When monoclinic SnGaMg4 in C2/m, No. 12 is calculated with r2SCAN, the average Bader charge of Mg is 1.27 e, the average Bader charge of Ga is -2.40 e and the average Bader charge of Sn is -2.67 e. We ran r2SCAN on tetragonal Pt2Pd4Ca in I4/mmm, No. 139 and found that its product of resistivity and electron mean free path along the least favourable axis is 10.4 ×10⁻¹⁶ Ω m². When monoclinic NpP2ClO8 in C2/m, No. 12 is calculated with r2SCAN, the formation energy relative to the convex hull is 106 meV atom⁻¹, the cohesive energy is 5.18 eV/atom, the density is 3.83 g cm⁻³ and the heat of formation with spin-orbit effects included is -2.261 eV/atom. We ran r2SCAN on monoclinic V3TaHf2C4 in C2, No. 5 and found that its N(E) within ~0.4 eV of E_F is 0.355 states/eV per atom, its highest phonon frequency at q = 0 for the cell used in the calculation is 771.1 cm^-1 and its formation energy referenced to the Immm phases of HfV2C2 and HfTa2C2 is 20.52 meV atom⁻¹. We ran RPBE on delta-TiH2 in Fm-3m, No. 225 and found that its magnetization M is 0.04 μ_B/atom. We ran GAM on LaPd5Ag2 in I4/mmm (remark: doubtful: it includes the strain energy of another functional's geometry) and found that its formation energy is -0.40 eV/atom. We ran RPBE on zinc-blende HgSe in F-43m, No. 216 and found that its B_0 is 36 GPa. Experimentally, HgSe (F-43m) has a bulk modulus of 51.66 GPa (ultrasonic elastic constants). When triclinic Si2C2H3Cl5 in P-1, No. 2 is calculated with r2SCAN+rVV10, the second-order elastic constant C44 is 10.4 GPa, the second-order elastic constant C55 is 5.2 GPa, the second-order elastic constant C66 is 4.5 GPa, the second-order elastic constant C14 is -1.3 GPa, the second-order elastic constant C15 is -0.5 GPa and the second-order elastic constant C16 is 2.4 GPa. When La replacing Ba in cubic InBa2SbO6 in Fm-3m, No. 225 is calculated with r2SCAN with HSE06 band edges (remark: further charges may be stable), the E(0/+1) - E_VBM is 2.61 eV and the donor ionization energy (0/+1) is 0.01 eV. We ran MGGAC on Chevrel-phase Mo6NpSe8 (+1.5% equibiaxial strain in (0001)) and found that its magnetization M is 0.20 μ_B/atom. We ran r2SCAN on the orthorhombic SnPdTm(101) surface in Pnma, No. 62 and found that its surface energy per unit area is 1.12 J/m². We ran r2SCAN on the (100) surface of GdScO3 in Pnma (ending in 2 O over GdO) and found that its offset of occupied surface levels above the VB edge is 0.34 eV, its depth of empty surface states below the conduction band minimum is 0.50 eV and its isotropic surface stress f (tensile positive) is 0.7 N/m. We ran MACE-MPA-0 (machine-learned potential) on orthorhombic Fe2B3 in Cmcm, No. 63 and found that its min. optical phonon freq. at Γ (imag. as negative) is -40.26 cm^-1. We ran r2SCAN on MnPt8Cu2 in C2/m and found that its largest on-site spin moment (sphere-integrated) is 4.04 μ_B. We ran r2SCAN on a crystalline V3WN4 gate electrode on a-HfSiO4, with 2 interfacial O atoms per nm² (remark: a learned potential made the glass) and found that its vacuum WF of the gate electrode with the dielectric removed is 4.689 eV and its work of separation with slabs frozen at the interface geometry is 1.902 J/m². We ran r2SCAN on tetragonal Bi2SnGaAl in P4/nmm, No. 129 and found that its calculated energy band gap is 0.00 eV. When Sb replacing Si in a-Si0.3333O0.6667 (site-averaged) is calculated with HSE06 (remark: this method failed its lab check; a learned potential made the glass; HSE06 spreads holes too much in silica), the U_eff (q = 0) is 0.74 eV. When tetragonal Pd8Mo in I4/mmm, No. 139 (+1.5% equibiaxial strain in (001)) is calculated with vdW-DF-cx, the calculated energy band gap is 0.00 eV. When trigonal Cd3Mg3Se5Te in P3m1, No. 156 is calculated with vdW-DF3-opt1, the calculated direct band gap is 0.380 eV. When wurtzite CdS (under 3 GPa) is calculated with PBEsol on HSE06 bands with spin–orbit coupling, the isotropically averaged electron mobility μ_e at room temperature is 407.9 cm²/Vs, the μ_n (⊥ c, T = 300 K) is 422.0 cm²/Vs, the 300 K electron mobility along the crystallographic c-axis is 379.6 cm²/Vs, the p-type carrier mobility at room temperature (orientational average) is 28.67 cm²/Vs, the 300 K ab-plane hole mobility μ_h is 31.98 cm²/Vs and the μ_h along c at room temperature is 22.06 cm²/Vs. As measured, CdS (P63mc) at ambient pressure has an electron mobility of 300 cm²/(V s) (298 K), an electron mobility of 265 cm²/(V s) (in the basal plane, 295 K, drift mobility, time of flight), a hole mobility of 15 cm²/(V s) (in the basal plane, 295 K, drift mobility, time of flight) and a hole mobility of 0.005 m²/(V s) (300 K, pure). As measured, CdS (hexagonal, P63mc) at ambient pressure has an electron mobility of 300 cm²/(V s) (300 K). As measured, CdS (wurtzite, P63mc) at ambient pressure has a hole mobility of 50 cm²/(V s) (300 K). When orthorhombic InF3 in Pnma, No. 62 is calculated with HSE06, the calculated minimum direct energy gap is 5.52 eV and the bandgap calculated with spin–orbit coupling (SOC) is 5.53 eV. Experimentally, InF3 (R-3c) has a band gap of 8.2 eV. We ran r2SCAN on orthorhombic GaHo3O6 in Cmc21, No. 36 (at a temperature of 300 K) and found that its κ_L,a is 5.6 W/mK, its b-direction phonon thermal conductivity k_ph is 4.8 W/mK and its κ_lat (c axis) is 7.5 W/mK. We ran r2SCAN on LaPd8Bi2 in Immm and found that its spectral width of the indefinite-permittivity range is 0.00 eV and its absorptive part ε_2 of the interband dielectric function averaged from 800 to 2500 nm is 48. When monoclinic RhCu3K2F12 in C2, No. 5 is calculated with r2SCAN shifted to the HSE06 gap, the n (λ = 589 nm, E nearly ⊥ ab) is 0.49, the index of refraction for b-polarized light (589 nm) is 0.50 and the refractive index n at 4° from [100] (λ = 589 nm) is 0.77. We ran r2SCAN on the monoclinic NiCoSi2(100) surface in P21, No. 4 (13.2 Å thick) and found that its electron work function is 5.04 eV. When In2Ga2AlAs2P3 in Cm is calculated with MACE-MPA-0+D3(BJ) (machine-learned potential), the V/N is 23.4 A^3/atom. We ran HSE06 with spin–orbit coupling on hexagonal TaN in P-62m, No. 189 and found that its thermopower S (undoped, a direction, 300 K) is 0 uV/K, its thermopower S (undoped, a direction, 600 K) is 0 uV/K, its thermopower S (undoped, a direction, 900 K) is 0 uV/K, its c-axis Seebeck coefficient α_c (undoped, T = 300 K) is -2 uV/K, its c-axis Seebeck coefficient α_c (undoped, T = 600 K) is -4 uV/K and its c-axis Seebeck coefficient α_c (undoped, T = 900 K) is -6 uV/K. We ran r2SCAN on monoclinic AlPuNa2H8 in P2/m, No. 10 and found that its magnitude of m_s(Pu) with SOC is 4.14 μ_B. When the orthorhombic Co4HfSc3(011) surface in Pmmm, No. 47 (terminated by Co (out of ScCo) over ScCo and HfCo) is calculated with r2SCAN, the electron work function is 3.99 eV. When Rh(001) on PbWO4(101) (scheelite structure) is calculated with r2SCAN+rVV10, the vertical distance across the interface is 2.10 Å. When tetragonal Cu2CaSrF8 in I-4, No. 82 is calculated with r2SCAN, the highest spin magnetic moment among all atomic sites is 0.783 μ_B. When electrons in BaCu2GeSeS3 in P1 is calculated with HSE06 with spin–orbit coupling, the Seebeck coefficient at 600 K and a carrier concentration of 1e+18 cm⁻³ is -476 uV/K, the Seebeck coefficient at 600 K and a carrier concentration of 1e+19 cm⁻³ is -281 uV/K and the Seebeck coefficient at 600 K and a carrier concentration of 1e+20 cm⁻³ is -112 uV/K.